When the (10-10) surface of trigonal intermetallic Mg2Y3In in P-3m1 (9.1 Å slab) is calculated with r2SCAN, the E_surf is 1.19 J/m². We ran r2SCAN on MgSiO3 in Pbcn and found that its r2SCAN electronic dielectric constant is 2.68. Experimentally, MgSiO3 (Pbca) has an electronic permittivity of 2.76 (along a, 60 K, polarised infrared reflectance). When orthorhombic intermetallic CaAgAl4 in Cmcm is calculated with r2SCAN, the bulk modulus B is 72 GPa. When monoclinic PaS4I in P21/m is calculated with HSE06, the computed band gap Eg is 1.78 eV. When rhombohedral ZrTiSe2H2Br2 in R3m ((0001) plane strained biaxially by -0.75%) is calculated with rev-vdW-DF2, the strain energy is 1.291 meV/atom and the mean in-plane normal stress in the tension-positive convention is -1.472 GPa. We ran r2SCAN on hexagonal intermetallic Sc2MnCo3 in P63/mmc and found that its reflectivity for light of wavelength 450 nm is 55 %, its reflectivity for light of wavelength 550 nm is 57 %, its reflectivity for light of wavelength 633 nm is 58 % and its reflectivity for light of wavelength 650 nm is 58 %. We ran r2SCAN on tetragonal intermetallic DyCoGa5 in P4/mmm and found that its ⟨ε2^inter⟩ (800–2500 nm) is 28. We ran r2SCAN on Mg2SnS in R-3m and found that its imaginary part of the interband dielectric function at 3 eV is 5.7 and its imaginary part of the interband dielectric function at 5 eV is 6.7. We ran r²SCAN+rVV10 on monoclinic La4PbAsTe2 in P2/m and found that its enthalpy of formation is -1.63 eV atom⁻¹. When hexagonal hafnium zirconium boride (HfZrB4) in P6/mmm ((2,2) superlattice) is calculated with r2SCAN, the elastic stiffness coefficient c33 is 449.8 GPa, the elastic stiffness coefficient c44 is 262.7 GPa, the Voigt-Reuss-Hill Poisson ratio ν_VRH is 0.129, the polycrystalline longitudinal elastic wave velocity vl is 8.197 km s⁻¹, the aggregate shear-wave velocity VS is 5.348 km s⁻¹ and the ΘD (elastic) is 808.0 K. When monoclinic CaFe3Si4O12 in C2 is calculated with r²SCAN+U, the d ln M/d ln V is 0.01 and the incompressibility K is 97.2 GPa. We ran r2SCAN on tetragonal lanthanum scandium germanide (LaScGe) in P4/nmm and found that its reflectivity for light of wavelength 450 nm is 47 %, its reflectivity for light of wavelength 550 nm is 48 %, its reflectivity for light of wavelength 633 nm is 45 % and its reflectivity for light of wavelength 650 nm is 45 %. We ran r²SCAN+rVV10 on monoclinic InIBr in C2 and found that its principal component of the electric field gradient at the iodine site is 56.4 ×10²¹ V/m², its quadrupole asymmetry parameter for iodine is 0.42, its magnitude of the I quadrupole coupling constant is 938 MHz, its position of the highest-frequency peak in the iodine NQR spectrum is 272 MHz, its principal component of the electric field gradient at the bromine site is 32.5 ×10²¹ V/m² and its quadrupole asymmetry parameter for bromine is 0.46. We ran r2SCAN on monoclinic thallium molybdenum fluoride (Tl3MoF6) in C2/m and found that its crystal density is 7.17 g/cm³, its formation energy with respect to competing phases is -6 meV/atom and its atomisation energy per atom is 3.94 eV atom⁻¹. We ran r2SCAN on TiPt3 on Cd2SeTe(001) and found that its interfacial energy is 0.85 J/m². We ran r²SCAN+rVV10 with HSE06 band edges on a vertical MoSSe/PtSSe heterostructure of monolayers (remark: this method failed a lab check: barrier for holes) and found that its valence band step from the top layer to the bottom layer is -0.388 eV.